Na$_2$Cl$_3$F$_6$ (space group C2/c, No. 15) / DFT-HSE06 / calculated band gap 0.35 eV
beta-GaS (space group P6$_3$/mmc, No. 194), +3% uniaxial strain along [11-20], other dimensions held / MS-B86bl / calculated band gap 1.71 eV; vs experiment: unstrained GaS (layered hexagonal, P63/mmc): band gap 2.52 eV (photoconductivity spectroscopy)